## ClHgSe [#2]
r²SCAN+rVV10 results
nearest neighbours (Se–Se): 2.38 Å
nearest neighbours (Hg–Cl): 2.50 Å

## Mn5Rh6Sn [#71]
DFT (r2SCAN) results
mean Bader basin volume (Mn): 10.6 Å³
mean Bader basin volume (Rh): 17.6 Å³
mean Bader basin volume (Sn): 14.8 Å³

## K3Er2(PO4)3 [C2/c], interstitial H
derived from HSE06, and from the study of a defect (r²SCAN, against HSE06's band edges) results
remark: 4f levels left out
formation energy of H⁺ at hydrogen's donor level: 2.17 eV

## Co3CuTi4 [#47], +3% shear deformation between [100] and [010]
EAM (force field) results
lowest optical phonon at the zone centre (negative if imaginary): 18.83 cm⁻¹

## MnO6Sb2 [#162]
hybrid DFT (HSE06) results
computed band gap: 3.17 eV
experiment: MnO6Sb2 (P321): band gap 1.78 eV (nanostructure, photoacoustic spectroscopy)

## Be3SeTe4Zn2 [#160], uniaxial strain ε = -1.5% along [11-20]
DFT-PBEsol results
remark: doubtful
static dielectric constant: 9.6

## rhombohedral BaCN2, conduction-band electrons
r²SCAN + SOC results
Seebeck coefficient at 600 K (doping 1e+18 per cm³): -560 μV/K
Seebeck coefficient at 600 K (doping 1e+19 per cm³): -363 μV/K
Seebeck coefficient at 600 K (doping 1e+20 per cm³): -176 μV/K
Seebeck coefficient at 600 K (doping 1e+21 per cm³): -40 μV/K

## B7P2As3Sb2 [R3m], +3.6% biaxial strain in the (11-20) plane
DFT (r2SCAN) results
mean in-plane stress, positive in tension: 10.80 GPa

## F2NbO4Rb5 [#38]
r²SCAN shifted to the HSE06 gap results
refractive index at long wavelengths: 1.59
electronic permittivity: 2.54
refractive index at 589 nm: 1.61
birefringence at long wavelengths: 0.001
birefringence at 589 nm: 0.001
Abbe number: 47

## AuCuLa2 [#38]
PET-MAD-S 1.6 (machine-learned potential) results
lowest optical phonon at the zone centre (negative if imaginary): 66.90 cm⁻¹

## Cd3Se2SnTe2 [#160]
PET-MAD-S 1.6 (machine-learned potential) results
shear modulus (Hill average): 23.11 GPa
Young's modulus (Hill average): 60.49 GPa
elastic constant C11: 83.62 GPa
elastic constant C12: 38.11 GPa
elastic constant C13: 37.68 GPa
elastic constant C33: 80.44 GPa

## MoZnZr [#166]
DFT (r2SCAN) results
net magnetic moment: 0.00 μB per atom

## In7Br9 [Pa-3]
r²SCAN+rVV10 results
elastic constant (C11): 32.9 GPa
elastic constant (C12): 10.7 GPa
elastic constant (C44): 8.3 GPa

## AsC2Hf4Si [#187]
DFT (r2SCAN) results
field gradient Vzz (Si): -8.21 ×10²¹ V/m²
field gradient's asymmetry (Si): 0.00
field gradient Vzz (C): 0.11 ×10²¹ V/m²
field gradient's asymmetry (C): 0.00
field gradient Vzz (As): -2.20 ×10²¹ V/m²
field gradient's asymmetry (As): 0.00

## CoMg30O32Ti [#123]
r²SCAN+U results
energy above hull: 40 meV/atom
density: 3.74 g/cm³

## In2N2Sr [#194]
DFT (r2SCAN) results
highest polar longitudinal frequency: 515 cm-1

## Br2CuFeI2 [#1]
r²SCAN+U+rVV10 results
sizes of spin moments (with spin-orbit coupling, Fe): 3.75 μB

## As4HfNi3PdTiZr [#6]
DFT (r2SCAN) results
plasma frequency: 0.89 eV
rms Fermi velocity: 2.16 ×10⁵ m/s
resistivity times mean free path: 145 ×10⁻¹⁶ Ω m²
lowest plasma frequency: 0.69 eV
highest plasma frequency: 1.02 eV
resistivity times mean free path along best axis: 107 ×10⁻¹⁶ Ω m²

## ErMoB4 [Pbam]
DFT (r2SCAN) results
elastic constant (C44): 212 GPa
elastic constant (C55): 209 GPa
elastic constant (C66): 220 GPa

## Li3PaSe6Sr2 [#12]
r²SCAN+rVV10 results
energy above hull: 21 meV/atom
cohesive energy: 4.43 eV/atom
density: 4.92 g/cm³
formation energy with spin-orbit coupling: -1.785 eV/atom

## Ca2F6Sr [#139], conduction-band electrons
r²SCAN + SOC results
highest power factor over relaxation time (300 K): 3.2 ×10¹⁰ W/(m K² s)
highest power factor over relaxation time (600 K): 8.6 ×10¹⁰ W/(m K² s)
highest power factor over relaxation time (900 K): 15 ×10¹⁰ W/(m K² s)

## KLaS4V [#2]
r²SCAN+rVV10 results
magnetisation: 0.064 T

## SrMn7O12 [Im-3], (211) surface, ending in O over 2 Mn (out of SrMn3) and O
DFT (r2SCAN) results
work function: 5.09 eV

## Cl3CrCs [#15]
r²SCAN+U+rVV10 results
mean spins with what they induce (Cr): 4 μB